1. Se2 Ta1, 2D sheet: vdW-DF2 lowest ω_opt(Γ) (< 0 if imaginary) 114.8 cm-1
2. Nd1 O4 Sb1 in #14: r2SCAN ρ 6.85 g cm⁻³, decomposition energy ΔE_d (compound minus competing phases) -58 meV per atom
3. GaAl2BN4 in Pmm2, at 8 GPa: rev-vdW-DF2 harmonic mean of the directional hole effective masses 1.111 m₀
4. Mg2SbN3 in Aem2: r2SCAN ΔE_f -0.46 eV atom⁻¹
5. H6 Li4 Os1 in #167: r2SCAN ρ 3.75 g cm⁻³, decomposition energy ΔE_d (compound minus competing phases) -61 meV per atom, cohesive energy 3.05 eV atom⁻¹
6. Hf2InC MAX phase in P63/mmc, (10-10) surface, 5.8 Å film: PBE density of states within about 0.2 eV of the Fermi energy 0.824 states/eV per atom
7. rock salt MgS in #225, +2% equibiaxial strain in (001): MS2 harmonic mean of the directional hole effective masses 0.528 m₀, energy difference ΔE with respect to the unstrained lattice 6.613 meV per atom, average in-plane stress (tensile positive) 3.079 GPa
8. KTaSeF4 in Cmc21: HSE06 calculated band gap 4.33 eV
9. Sr2Ge in P42/mnm: PBE ρ 3.14 g cm⁻³, cohesive energy 2.73 eV atom⁻¹, N(E_F) 0.15 per eV per atom
10. Li1 Pb1 Sb1 in #216: r2SCAN ΔE_f -0.29 eV atom⁻¹
11. C1 N4 Sc2 Ti3 in #166: r2SCAN ΔE_f -1.67 eV atom⁻¹
12. TlNdSe2 in R-3m: r2SCAN+rVV10 (remark: 4f moments left out) magnetization M 0.00 μ_B/atom
13. Cd1 Mg2 Sb2 in #8: r2SCAN+rVV10 ρ 5.10 g cm⁻³, decomposition energy ΔE_d (compound minus competing phases) 40 meV per atom, cohesive energy 2.42 eV atom⁻¹, N(E_F) 0.03 per eV per atom
14. Ba1 Po4 Rb2 Sn1 in #121: r2SCAN+rVV10 shear modulus 5 GPa, Young's modulus 14 GPa
15. Bi2 O1 S2 in #129: r2SCAN+rVV10 DOS effective mass of electrons m_de 1.47 m₀, minimum directional electron effective mass 0.17 m₀, electron effective mass in the heaviest direction 22.96 m₀, vertical energy gap from the conduction band edge to the next band up 0.12 eV, DOS effective mass m_d* for holes 1.18 m₀, minimum eigenvalue of the hole effective-mass tensor 0.14 m₀
16. Ga1 In2 N3 in #119: PBEsol (remark: without LO-TO splitting) highest-frequency Γ mode without LO–TO splitting 607 cm-1
17. Li4 S3 Sn1 in #166: HSE06 calculated band gap 2.32 eV
18. Al9 Ba1 Ir2 in #191: phonons alone in r2SCAN, at 300 K electron mean free path λ (300 K) 18.7 nm
19. A15 Nb3Ge: SCAN density of states within about 0.4 eV of the Fermi energy 1.003 states/eV per atom
20. Ag3 Na2 P2 Rb1 in #166, temperature: 300: Boltzmann equation in r2SCAN average lattice thermal conductivity at room temperature (r2SCAN) 0.83 W m-1 K-1
21. K3NbS4 in Pnma, P on S's site: the study of a defect (r2SCAN+rVV10, against HSE06's band edges, with one trapped carrier's self-interaction removed) ΔH_f of the defect at E_F = E_VBM + E_g/2 in its most favorable growth limit 1.39 eV, peak position of the acceptor luminescence band 0.99 eV
22. In1 Se1 in #160, 2D sheet, 1L: LAK calculated band gap 2.39 eV; vs measured: In1 Se1 (rhombohedral gamma, R3m): band gap = 1.34 eV (few layers, 12 nm, photoluminescence)
23. MnFe5N2 in C2: r2SCAN ρ 6.94 g cm⁻³, decomposition energy ΔE_d (compound minus competing phases) 140 meV per atom, cohesive energy 4.58 eV atom⁻¹, N(E_F) 0.54 per eV per atom
24. Cl6 Cr1 Ni2 in #58: r2SCAN+U+rVV10 ΔE_f -1.09 eV atom⁻¹
25. B2 MgAg, +1.5% equibiaxial strain in (001): PET-MAD-S 1.6 (machine-learned potential) lowest ω_opt(Γ) (< 0 if imaginary) 198.9 cm-1
26. FeSb in P63/mmc, (11-20) surface, 4.0 Å film: PBEsol (remark: doubtful: it includes the strain energy of another functional's geometry) surface energy σ 1.24 J/m²
27. Al1 Ge14 O32 V1 in #65: r2SCAN+rVV10 magnetization M 0.00 μ_B/atom
28. Cl3 Cu2 O4 Tc1 in #4: r2SCAN ρ 3.38 g cm⁻³, decomposition energy ΔE_d (compound minus competing phases) 38 meV per atom, cohesive energy 3.96 eV atom⁻¹
29. Ta2CoNi2 in I4/mmm: r2SCAN cell volume per atom 13.5 Å^3/atom
30. Au1 Sb1 Sr1 in #194: PBEsol arithmetic mean of the Voigt and Reuss shear moduli 30.99 GPa, Hill-averaged Young's modulus 78.28 GPa, elastic stiffness coefficient c11 138.3 GPa, elastic stiffness coefficient c12 61.93 GPa, elastic stiffness coefficient c13 23.57 GPa, elastic stiffness coefficient c33 60.38 GPa
31. Li2PtAl in Fm-3m: r2SCAN ρ 7.53 g cm⁻³, decomposition energy ΔE_d (compound minus competing phases) 233 meV per atom, cohesive energy 3.60 eV atom⁻¹, N(E_F) 0.28 per eV per atom
32. Cl1 Cs1 I2 Pb1 in #47: PBE lattice parameter along the a axis 4.703 Å, unit cell dimension b 5.653 Å, cell length c 8.585 Å, ρ 4.579 g cm⁻³, average distance from each atom to its closest neighbor 3.285 Å